At the r2SCAN level, neutral V_O (next to 1 Si and 2 Ti) in HfTi2SiO8 [P2] (24-atom cell) shows an average outward displacement of the defect's nearest neighbors of 0.108 angstrom and a displacement d_max of the most displaced host atom of 0.225 angstrom.
At the WC level, Zn2SbTe [P-6m2] shows a volume per atom of 22.3 Å³ per atom.
At the r2SCAN+U level, In2CrVO6 [R3] shows a site-projected magnetic moment of Cr of 2.48 Bohr magnetons and a site-projected magnetic moment of V of 1.55 Bohr magnetons.
According to r2SCAN+rVV10 shifted to the HSE06 gap, C30H26CuN4O4 [P-1] has a photon energy at which the direct absorption coefficient reaches 1 μm⁻¹ of 4.24 eV, a calculated excess of the optical onset over the energy gap of 0.48 eV, a photon energy at which the direct absorption coefficient reaches 10 μm⁻¹ of 5.39 eV, a direct contribution to the absorption coefficient at 589 nm of 0.00 per μm and an ideal PCE at 0.5 μm absorber thickness (direct transitions only) of 0.0 %.
According to r2SCAN, Ta4Pd [Fmmm] has a volumetric mass density of 15.91 g cm⁻³, an energy relative to competing phases of 44 meV per atom, an E_coh of 7.31 eV/atom and a total density of states (TDOS) at EF of 0.95 per eV per atom.
According to r2SCAN, δ-YH2 [Fm-3m] has a density of states at the Fermi energy of 0.22 per eV per atom.
At the r2SCAN level, V2FeRh [P4/mmm] shows a site-projected magnetic moment of V of 1.35 Bohr magnetons and a site-projected magnetic moment of Fe of -2.40 Bohr magnetons.
At the r2SCAN level, BaAgGa2Al [I-4m2] shows a mean atoms-in-molecules (AIM) basin volume for Ba of 26.2 Å3, a mean atoms-in-molecules (AIM) basin volume for Ag of 23.4 Å3, a mean atoms-in-molecules (AIM) basin volume for Ga of 24.3 Å3 and a mean atoms-in-molecules (AIM) basin volume for Al of 16.1 Å3.
At the r2SCAN level, ZnScRhO4 [Imma] (at 600 K) shows an a-axis phonon thermal conductivity κph of 12 W/(m·K), a phonon thermal conductivity along b of 11 W/(m·K) and a LTC along the c-axis of 9.4 W/(m·K).
At the r2SCAN level, Ba4BiScTi4O15 [Cmmm] shows a VB1–VB2 splitting of 0.00 eV.
At the r2SCAN level, YNi4Pt [Cmmm] shows a magnetic polarization J of 0.25 T and a spin polarisation at the Fermi level of -49 %.
At the r2SCAN level, Li2BaSiO4 [P63cm] shows an electron occupation of the 5p subshell per barium atom of 5.9, a DOS-weighted average of E − E_VBM over occupied Ba 5p states of -10.44 eV, an electron occupation of the 3p subshell per silicon atom of 0.9, a DOS-weighted average of E − E_VBM over occupied Si 3p states of -3.58 eV, an electron occupation of the 2p subshell per oxygen atom of 5.3 and a DOS-weighted average of E − E_VBM over occupied O 2p states of -2.04 eV.
According to r2SCAN, Mo2Rh6Pt [Fmmm] has a R(450 nm) of 72 %, a R(550 nm) of 73 %, a R(633 nm) of 73 % and a R(650 nm) of 73 %.
At the r2SCAN level, Sc2InIrO8 [Cmmm] shows a F_vib(50 K) of 67 meV per atom, a F_vib(100 K) of 65 meV per atom, a F_vib(200 K) of 57 meV per atom, a F_vib(298 K) of 41 meV per atom, a F_vib(600 K) of -44 meV per atom and a F_vib(1000 K) of -212 meV per atom.
At the r2SCAN level, Y4RuSn [C2/c] shows a distance between the nearest yttrium and ruthenium atoms of 2.84 angstrom and a distance between the nearest yttrium and tin atoms of 3.20 angstrom.
According to MS2, fluorite-type AuGa2 has a volume per atom of 18.6 Å³ per atom. Measurements on it find a volume of 18.57 Å³/atom (diffraction).